When TaSiP (space group P4/nmm) is calculated with HSE, the compression modulus is 193 GPa.
We ran r²SCAN+rVV10 on C19H16O2 (space group P-1) and found that its compression modulus is 12 GPa.
We ran r²SCAN+U on layered LiFe(SO4)(OH) and found that its compression modulus is 56 GPa.
When siderite (iron carbonate) (space group R-3c) is calculated with HSEsol, the compression modulus is 131 GPa. Experimentally, it has a bulk modulus of 117 GPa.
We ran r²SCAN on Ba13W10O39 (space group R-3m) and found that its compression modulus is 131 GPa.
When Te2Se3Br (space group P-1) is calculated with r²SCAN+rVV10, the compression modulus is 15 GPa.
We ran r²SCAN on Rh15IrAs8 (space group P-42m) and found that its compression modulus is 214 GPa.
We ran r²SCAN+rVV10 on CoVSe4 (space group Cm) and found that its compression modulus is 47 GPa.
We ran r²SCAN on BaSn2P2 (space group R-3m) and found that its compression modulus is 44 GPa.
We ran r²SCAN on Y3Cu2 (space group P4/mbm) and found that its compression modulus is 63 GPa.
When cubic perovskite strontium germanate is calculated with r²SCAN+D3, the compression modulus is 198 GPa. Experiment gives it a bulk modulus of 194 GPa (powder X-ray diffraction in a diamond anvil cell).
We ran MACE-MPA-0 (machine-learned potential) on MgIr2Sn2 (space group P-3m1) and found that its compression modulus is 117 GPa.